{"compound": "MgNiIn", "space_group": "Pnma", "system": "(010) surface, 6.4 Å film", "method": "r2SCAN", "remark": "doubtful", "N(E) within ~0.2 eV of EF [states/eV per atom]": 0.696}
{"compound": "PtAg", "space_group": "No. 166", "system": "on the lattice of PtPd", "method": "PBEsol", "N(E) within ~0.2 eV of EF [states/eV per atom]": 0.373, "mean Fermi speed [10⁵ m/s]": 8.667}
{"compound": "Mg3PtAu2", "space_group": "No. 123", "system": "(101)-oriented surface, 6.0 Å film", "method": "BEEF-vdW", "N(E) within ~0.2 eV of EF [states/eV per atom]": 0.367}
{"compound": "HfVS3Te", "space_group": "No. 156", "system": "+3% biaxial strain in the (0001) plane", "method": "rev-vdW-DF2", "N(E) within ~0.2 eV of EF [states/eV per atom]": 0.454, "spin polarization around the Fermi energy [%]": 75.85, "largest local magnetic moment (spin contribution) [μB]": 1.255, "energy relative to the unstrained structure [meV atom⁻¹]": 15.14, "half-trace of the in-plane stress tensor (compression negative) [GPa]": 3.579}
{"compound": "Ta6FeP2", "space_group": "No. 189", "system": "+1.12% shear strain between [1-100] and [11-20]", "method": "HSE06", "N(E) within ~0.2 eV of EF [states/eV per atom]": 0.555, "energy relative to the unstrained structure [meV atom⁻¹]": 0.649, "τ_shear [GPa]": 1.191}
{"compound": "Ge2SSeTe2", "space_group": "Pm", "method": "LDA+SOC", "N(E) within ~0.2 eV of EF [states/eV per atom]": 0.098}
{"compound": "SO2", "space_group": "No. 136", "method": "rev-vdW-DF2", "N(E) within ~0.2 eV of EF [states/eV per atom]": 0.102, "Hill-averaged shear modulus GH [GPa]": 45.33, "Young's modulus (Voigt–Reuss–Hill average) [GPa]": 122.7, "total energy with respect to the Aea2 structure [meV atom⁻¹]": 1009, "Poisson's ratio (Hill)": 0.353, "longitudinal wave velocity of the polycrystalline aggregate [km s⁻¹]": 7.662}
{"compound": "WRu4Al3", "space_group": "I4/mmm", "system": "-2.25% uniaxial strain along [100]", "method": "PBEsol", "N(E) within ~0.2 eV of EF [states/eV per atom]": 0.328, "applied uniaxial stress (σ > 0 for tension) [GPa]": -7.800}
{"compound": "VNi2Se6", "space_group": "No. 12", "method": "HSE06", "N(E) within ~0.2 eV of EF [states/eV per atom]": 0.192, "spin polarization around the Fermi energy [%]": 11.80, "largest local magnetic moment (spin contribution) [μB]": 1.752}
{"compound": "rock-salt PuSb", "method": "LDA", "N(E) within ~0.2 eV of EF [states/eV per atom]": 4.555, "mean Fermi speed [10⁵ m/s]": 0.618, "spin polarization around the Fermi energy [%]": 97.54, "largest local magnetic moment (spin contribution) [μB]": 4.780, "experiment": "ordered moment 0.75 μB (for Pu, at a low temperature, by neutron diffraction, on a single crystal)"}
{"compound": "Fe3SnGe", "space_group": "No. 166", "method": "r2SCAN", "N(E) within ~0.2 eV of EF [states/eV per atom]": 0.582, "spin polarization around the Fermi energy [%]": -16.37, "largest local magnetic moment (spin contribution) [μB]": 2.586}
{"compound": "WMoCo3Al3", "space_group": "No. 25", "method": "LDA", "N(E) within ~0.2 eV of EF [states/eV per atom]": 1.113, "spin polarization around the Fermi energy [%]": -19.67, "largest local magnetic moment (spin contribution) [μB]": 0.977}